Simulation summary

SrZnSn2O6 (space group R3)
functional: r2SCAN
ΔHf: -2.0 eV atom⁻¹

10^16.9 cm⁻³ Li-doped ZnTe from growth at 650 °C and anion share 1
functional: VASP (PBEsol)
remark: in holes, at the solubility limit
common logarithm of the doping limit per cubic centimetre: 20.10

B2NP (space group P-4m2), +3% uniaxial strain along [001]
functional: rSCAN
theoretical minimum direct band gap: 0.785 eV

Nb4O9I2 (space group Imm2)
functional: r2SCAN
ΔHf: -2.5 eV atom⁻¹

NaTl-type LiZn (space group Fd-3m)
functional: PBEsol
K0: 48 GPa

Hf2SiGe (space group Pmmm)
functional: LAK
average DOS within approximately ±0.4 eV of the Fermi level: 0.405 states/eV per atom

TaAlRu2 (space group P4/mmm)
functional: PBE
volume: 15 Å³/atom

CsCl-type LiHg (space group Pm-3m)
functional: PET-OMAD-S (machine-learned potential)
remark: without LO-TO splitting
highest Γ-point phonon frequency: 281 1/cm

Pt2Ga3 (space group P-3m1)
functional: LAK
average DOS within approximately ±0.2 eV of the Fermi level: 0.212 states/eV per atom

rock salt calcium sulfide (space group Fm-3m), +1.5% biaxial strain in the (001) plane
functional: PBE
volume: 24 Å³/atom
lab value: unstrained CaS (Fm-3m): volume = 23.03 Å³/atom (diffraction)

LiBaBiTe (space group I4/mmm)
functional: r²SCAN+rVV10
theoretical bandgap energy: 0.0 eV

CaRe2O6 (space group Pmc21)
functional: a learned potential, harmonic, on a structure that the potential relaxed and DFT didn't
lowest zone-center optical phonon frequency (MLIP, imaginary shown as negative): 56 1/cm
maximum phonon frequency at Γ from a machine-learned interatomic potential (no NAC): 795 1/cm
minimum phonon frequency over cell-doubling q-points with a machine-learned interatomic potential (negative values denote imaginary frequencies): 42 1/cm
largest imaginary phonon frequency from a machine-learning potential (given as negative, 0 if none): 0 1/cm
maximum phonon frequency (machine-learning potential): 820 1/cm
MLIP-predicted mean phonon wavenumber: 376 1/cm

ScGaAl2N4 (space group P-42m), +3.6% biaxial strain in the (001) plane, other dimensions held
functional: MACE-MPA-0 (machine-learned potential)
min. optical phonon freq. at Γ (imag. as negative): 183.9 1/cm

Zr7Ni2Te2 (space group Imm2)
functional: r2SCAN
ΔHf: -0.6 eV atom⁻¹

B3 zinc oxide, +1.2% biaxial strain in the (001) plane
functional: HSE06@PBE
theoretical bandgap energy: 2.4 eV
lab value: unstrained ZnO (zinc blende, F-43m): band gap = 3.27 eV

Ag2RaGeS4 (space group I-42m)
functional: r2SCAN
ρ_calc: 5.45 g/cm^3
decomposition energy (negative if stable): -28 meV/atom
E_coh per atom: 3.77 eV atom⁻¹

ScAlN2 (space group R-3m), +0.8% biaxial strain in the (0001) plane
functional: PBEsol
CBM effective mass: 0.35 m_e

Ba2RhNbO6 (space group P-6m2)
functional: r2SCAN
volume: 14 Å³/atom

TiCoCuAl (space group P4mm)
functional: r2SCAN
ΔHf: -0.3 eV atom⁻¹

Rh2FeGa (space group Fm-3m), double counting: fixed, kelvin: 600
functional: PBEsol+DMFT at 600 K with a fixed double counting, paramagnetic
charge gap of the paramagnetic DMFT solution: 0.0 eV
largest persistent on-site moment along one axis in the paramagnetic DMFT solution: 3.0 μ_B
largest single-axis instantaneous local moment from dynamical mean-field theory: 3.13 μ_B

Ba2Sr3Cl9 (space group Pmmn)
functional: r²SCAN+rVV10
volume: 28 Å³/atom

Sb2Se2S (space group P21/m)
functional: HSE06
theoretical direct gap Eg^dir: 1.61 eV
lab value: Sb2Se2S (alloy, Pnma): band gap = 1.25 eV (nanostructure, optical absorption)

rubidium hydrosulfide (space group P4/nmm)
functional: r²SCAN+rVV10
magnetic moment per atom: 0.0 Bohr magnetons per atom

Rb2Pt3S4 (space group Fmmm)
functional: HSE06
ΔHf: -0.9 eV atom⁻¹